Computed values

r2SCAN shifted to the HSE06 gap run on ThHfN₂Te (space group P2₁/m) finished: static index of refraction (electronic only) = 2.78, ε_∞ = 7.72, real part of the complex refractive index at 589 nm = 3.03, optical birefringence (λ → ∞) = 0.180, birefringence Δn at 589 nm = 0.250, photon energy hν at the 1 per micron onset of direct absorption = 2.78 eV
r2SCAN+rVV10 run on RbHoSe₂ (space group R3̄m), evaluated at temperature T = 300 K finished: third-order anharmonic force in classically sampled thermal configurations as a percent of the harmonic force = 21, percentage contribution of four-phonon processes to the scattering of heat-carrying phonons = 9, percentage of lattice thermal conductivity from wave-like tunnelling = 2
r2SCANh run on TiClI₃ (space group P6₃mc) finished: theoretical direct band gap = 2.860 eV
r2SCAN+rVV10 shifted to the HSE06 gap run on C14H22O2 (space group P21) finished: static index of refraction (electronic only) = 1.62, ε_∞ = 2.64, real part of the complex refractive index at 589 nm = 1.64, optical birefringence (λ → ∞) = 0.036, birefringence Δn at 589 nm = 0.038, Abbe number (ν_d) = 67
HSE06 hybrid DFT run on Sr₂FeCrO₆ (space group P1) finished: max abs(m) in Fe atomic spheres = 3.90 μ_B, max abs(m) in Cr atomic spheres = 0.91 μ_B, max abs(m) in O atomic spheres = 0.16 μ_B
r2SCAN+U run on YMnAlO₅ (space group Pbam), (010) surface plane, top layer a half-occupied layer of Y, then a half-occupied layer of O, a half-occupied layer of O, a half-occupied layer of Y and Al finished: occupied surface-state energy relative to the VBM = 0.81 eV, depth of empty surface states below the conduction band minimum = 0.68 eV, mean tensile surface stress (τ_11 + τ_22)/2 = -0.1 N/m
r2SCAN meta-GGA run on Sc₄As₂PS (space group P2/m) finished: distance between the nearest scandium and phosphorus atoms = 2.65 angstrom, distance between the nearest scandium and sulfur atoms = 2.68 angstrom, distance between the nearest scandium and arsenic atoms = 2.69 angstrom
r2SCAN meta-GGA run on BaNbF₆ (space group C2/m) finished: energy above the ground-state hull = 39 meV/atom, cohesive energy = 5.38 eV/atom, ρ = 4.70 g/cm3
r2SCAN meta-GGA run on CaBe2N2 (space group I4/mcm), gap: HSE06, wavelength: 589, thickness: 500 finished: theoretical Kane energy at the minimum direct band gap = 0.00 eV
r2SCAN+D4 run on tellurobismuthite (Bi₂Te₃) finished: formation energy = -0.27 eV/atom; vs experimental value: formation enthalpy -79.21 kJ/mol, or -0.1642 eV/atom (powder, 298 K, EMF of concentration cells)
r2SCAN meta-GGA run on Cu₁₄InGa (space group P4/mmm) finished: Ga 4s PDOS per atom integrated over occupied states = 1.4, band center ε_4s − E_F of occupied Ga states = -7.00 eV, Ga 4p PDOS per atom integrated over occupied states = 2.8, band center ε_4p − E_F of occupied Ga states = -4.08 eV
r2SCAN meta-GGA run on Na₂Sn₃F₈ (space group P1) finished: ⟨q_Bader⟩(Na) = 0.91 e, ⟨q_Bader⟩(Sn) = 1.56 e, ⟨q_Bader⟩(F) = -0.81 e
r2SCAN meta-GGA run on In₂GeSe (space group I4̄2d), (102) surface plane finished: r²SCAN adsorption energy E_ads of molecularly adsorbed CH₄ = -0.11 eV
r2SCAN meta-GGA run on SrNb₄O₆ (space group P4/mmm), evaluated at temperature T = 600 K finished: median mean free path Λ of thermal energy carriers = 3.5 nm, median phonon group velocity (heat-carrying modes) = 2.8 km/s, median lifetime of heat-carrying phonons = 1.4 ps
r2SCAN meta-GGA run on Eu₅Ru₂O₁₂ (space group C2/m), evaluated at temperature T = 300 K finished: lattice component of thermal conductivity (κ_l) = 8.6 W m-1 K-1, κ_L (isotopically pure) = 8.6 W m-1 K-1, lattice thermal conductivity κ_L for 100 nm grains = 5.2 W m-1 K-1, lattice thermal diffusivity = 3.5 mm²/s, isochoric volumetric heat capacity = 2.43 MJ/(m³ K), specific-heat-weighted anharmonic phonon linewidth in percent of frequency = 1.3
r2SCAN meta-GGA run on Au₄Cd₁₀As (space group R3m) finished: ρ = 10.41 g/cm3, E_hull (compound itself excluded from the hull) = 104 meV/atom, cohesive energy = 1.90 eV/atom, DOS(E_F) = 0.28 per eV per atom